Simulation summary

When Mn5Cu3LiO12 in P2/m, No. 10 is calculated with r2SCAN+U, the cell volume per atom is 10.7 Å3/atom. When Ia-3 Gd2O3(110) on F-43m AlP(110) is calculated with r2SCAN+rVV10, the ideal work of separation (W_sep) is 2.13 J/m^2, the minimum interfacial distance is 1.77 Å and the interfacial dipole energy is -3.14 eV. We ran DFT-r2SCAN on Mg3SeO6 in R-3, No. 148 and found that its hydrostatic pressure coefficient of the energy gap is 54.8 meV/GPa, its calculated volume deformation potential of the band gap a_V is -8.06 eV, its calculated derivative of the smallest direct gap with respect to ln V is -8.66 eV and its incompressibility K is 147 GPa. We ran PET-MAD-S 1.6 (machine-learned potential) on Sn2Te5 in C2/m, No. 12 and found that its ΔE_f is -0.10 eV/atom. When BeAg2GeSe4 in I-4, No. 82 is calculated with DFT-r2SCAN, the hydrostatic pressure coefficient of the energy gap is 47.1 meV/GPa, the calculated volume deformation potential of the band gap a_V is -2.80 eV, the calculated derivative of the smallest direct gap with respect to ln V is -2.80 eV and the incompressibility K is 59.4 GPa. When CoMgSb in P4/nmm, No. 129 is calculated with DFT-r2SCAN, the shear modulus is 44.0 GPa, the E-modulus is 111 GPa, the Poisson coefficient is 0.27, the ρ is 6.24 g cm⁻³, the incompressibility K is 79.5 GPa and the universal anisotropy index (5G_V/G_R + K_V/K_R − 6) is 0.44. We ran DFT-r2SCAN on the (10-1) surface of Gd2SiO5 in P21/c and found that its E_surf is 0.87 J/m^2. When kyawthuite (BiSbO4) in C2/c, No. 15 is calculated with Boltzmann equation in r2SCAN, the Wigner coherence term as a fraction of the total lattice thermal conductivity at 300 K (r2SCAN, Boltzmann transport) is 3.39 %, the lattice thermal conductivity anisotropy ratio κ_max/κ_min at 300 K (BTE, r2SCAN) is 1.74, the lowest directional κ_L at 300 K (r2SCAN, phonon BTE) is 6.19 W m⁻¹ K⁻¹, the average relative linewidth ⟨Γ/ω⟩ at 300 K from the r2SCAN phonon Boltzmann equation is 1.43 % and the isotropic average of the lattice thermal conductivity tensor at 300 K (Boltzmann transport, r2SCAN meta-GGA) is 8.02 W m⁻¹ K⁻¹. When Sr0.5Pb0.5SnO3/LaAl0.5Sc0.5O3 on PrScO3(001) is calculated with a dielectric-dependent hybrid + spin-orbit coupling, the VBM of the first layer relative to the second layer is 0.463 eV, the calculated band gap E_g of the first layer is 3.325 eV and the calculated band gap E_g of the second layer is 6.203 eV. When cubic NiAs2 is calculated with DFT-r2SCAN, the ε″ (interband, 3 eV) is 30 and the ε″ (interband, 5 eV) is 9.2. When a P interstitial defect (P_i) in CoMn3Si4 in R3, No. 146 is calculated with DFT-r2SCAN (remark: with the framework broken), the binding energy of a single interstitial P atom is -2.64 eV. We ran DFT-r2SCAN on ZnCu2PdY4 in R-3m, No. 166 and found that its NN Y–Cu separation is 2.97 Å, its NN Y–Pd separation is 2.99 Å and its NN Y–Zn separation is 3.04 Å. When Rh4Mg4La3 in Immm, No. 71 is calculated with DFT-r2SCAN, the La 5d contribution to N(E_F) in states per eV per La atom is 0.57, the La 4f contribution to N(E_F) in states per eV per La atom is 0.063 and the Rh 4d contribution to N(E_F) in states per eV per Rh atom is 0.24. We ran r2SCAN+rVV10 on In2LiKS4 in I-42m, No. 121 and found that its cell volume per atom is 26.6 Å3/atom. We ran DFT-r2SCAN on Ti2MnGa in P4/mmm and found that its reflectance at 450 nm is 60 %, its reflectance at 550 nm is 57 %, its reflectance at 633 nm is 53 % and its reflectance at 650 nm is 53 %. We ran r2SCAN+rVV10 on C4H7LiO2 in P21/c, No. 14 and found that its energy above the convex hull is 56 meV per atom, its cohesive energy is 4.53 eV/atom and its ρ is 1.28 g cm⁻³. When a neutral Li interstitial in V5O12 in P1 (34-atom cell) is calculated with r2SCAN+rVV10, the net spin magnetic moment per cell is 3 Bohr magnetons and the largest single-site spin moment (m_max) is 0.725 Bohr magnetons. When C16H24N6O8 in P-1, No. 2 is calculated with r2SCAN+rVV10, the energy above the convex hull is 155 meV per atom, the cohesive energy is 4.70 eV/atom and the ρ is 1.58 g cm⁻³. We ran r2SCAN+rVV10 on C32H28Cl4CuN6O2 in P-1 and found that its C 2p orbital occupancy per atom is 2.8, its occupied C 2p band center relative to the valence band maximum is -5.17 eV, its O 2p orbital occupancy per atom is 4.3, its occupied O 2p band center relative to the valence band maximum is -5.07 eV, its Cl 3p orbital occupancy per atom is 5.4 and its occupied Cl 3p band center relative to the valence band maximum is -2.45 eV. We ran r2SCAN+rVV10 on BaMn4Sb12 in Im-3 (remark: metallic, and in good metals electrons carry most of the heat) and found that its K/μ is 1.37, its longitudinal wave speed c_L is 3.52 km s⁻¹, its shear-wave speed c_s is 2.14 km s⁻¹, its average sound velocity is 2.36 km s⁻¹, its Debye temperature (Θ_D) is 238 K and its minimum lattice thermal conductivity is 0.49 W m⁻¹ K⁻¹. When Ga5Ba3KSe10Cl2 in P1, No. 1 is calculated with r2SCAN+rVV10, the net magnetic moment μ is 0.00 μB per atom. When the (102) juangodoyite Na2CuC2O6 surface (NaO-terminated, with O beneath) is calculated with DFT-r2SCAN, the outward relaxation of surface O atoms relative to the slab center is -0.95 Å and the outward relaxation of surface Na atoms relative to the slab center is 0.11 Å. We ran DFT-r2SCAN on HoRhIn5 in P4/mmm and found that its ω_p (E ∥ a) is 5.3 eV and its c-axis plasma frequency is 4.2 eV. When Zr6ON2 in Pnnm, No. 58 is calculated with r2SCAN with the coupling to phonons, the electronic heat capacity coefficient γ_el (r2SCAN functional) is 23.11 mJ/(mol K²). We ran r2SCAN+U on CeZr2MoO8 in Cmmm and found that its net magnetic moment μ is 0.00 μB per atom. When Ga4Al2O9 in C2/m is calculated with DFT-HSE06, the calculated smallest direct gap is 4.65 eV, the calculated band gap in the presence of spin-orbit coupling is 4.62 eV, the ρ is 5.24 g cm⁻³ and the energy relative to competing phases is 4 meV per atom. When Cr3KS5 in C2/m, No. 12 is calculated with DFT-r2SCAN, the maximum spin moment within an atomic sphere is 2.77 Bohr magnetons. We ran DFT-r2SCAN on SnMg3SrN4 in I41/a, No. 88 and found that its Sn 5s orbital occupancy per atom is 1.0, its occupied Sn 5s band center relative to the valence band maximum is -8.21 eV, its Sn 5p orbital occupancy per atom is 1.3, its occupied Sn 5p band center relative to the valence band maximum is -2.97 eV, its N 2p orbital occupancy per atom is 4.8 and its occupied N 2p band center relative to the valence band maximum is -1.54 eV. We ran r2SCAN+rVV10 on ErCeTe3 in Cmcm, No. 63 (remark: 4f levels left out) and found that its calculated bandgap energy is 0.24 eV. We ran r2SCAN+rVV10 on Sm2(C4O4)3·4H2O in P21/c, No. 14 and found that its conduction-band effective mass is 2.60 m0. We ran DFT-r2SCAN on GaTa in Cmcm, No. 63 and found that its magnitude of C_Q(Ga) is 1.62 MHz and its highest ν_NQR(Ga) is 0.904 MHz. Measurements on AlYGe (Cmcm) find a volume of 20.31 Å³/atom (diffraction). When AlYGe in Cmcm, No. 63 is calculated with DFT-r2SCAN, the cell volume per atom is 20.3 Å3/atom.